## Na₂LiBe₃As₃ (sodium lithium beryllium arsenide) in P3m1
DFT-HSE06 results
theoretical minimum direct band gap: 2.06 eV

## CaCd2P2 in P-3m1
PBE+D4 results
atomic volume: 22.2 Å³/atom
measured: volume = 22.28 Å³/atom (diffraction)

## BaMn2Sb2 in I4/mmm
DFT-HSE06 results
theoretical Eg: 0.78 eV
measured: band gap = 0.41 eV (tetragonal ThCr2Si2-type, four-probe electrical resistivity)

## Mg2ScTaO6 in R3
r2SCAN+rVV10 results
decomposition energy (negative if stable): 14 meV atom⁻¹

## Li2CdSnS4 in I-42m
DFT-HSE06 results
theoretical Eg: 2.99 eV
measured: Li2CdSnS4 (Pmn21): optical gap = 3.26 eV (diffuse-reflectance spectroscopy)

## Cs2CrO4 in C2/m
DFT-r2SCAN results
theoretical minimum direct band gap: 3.49 eV

## GaYN₂ (gallium yttrium nitride) in P4̄m2
PET-OMAD-S (machine-learned potential) results
formation energy: -0.93 eV/atom

## U2Mn3FeGe4 in C2/m
DFT-r2SCAN results
ρ_calc: 9.06 g/cm³
decomposition energy (negative if stable): 21 meV atom⁻¹
cohesion energy: 4.43 eV/atom
D(EF): 0.59 per eV per atom

## rutile SnO₂, at 1.5 GPa
DFT-PBEsol results
average electron effective mass: 0.18 mₑ
measured: SnO2 (P42/mnm) at ambient pressure: electron mass = 0.3 m_e (density-of-states)

## CoO (cobalt oxide) in P6₃/mmc
r2SCAN+U results
μ0M: 0.00 T

## Na₂Fe₅S₈ (sodium iron sulfide) in P4̄
a learned potential, which relaxed it where DFT didn't results
volume after relaxation with a machine-learning potential only: 22.00 Å³/atom
energy of formation from structural optimisation using only a machine-learning force field: -0.564 eV/atom
energy above hull after MLIP-only relaxation: 162 meV atom⁻¹

## Mo2AsB in P-6m2
DFT-PBEsol results
elastic Debye temperature θD: 557.6 K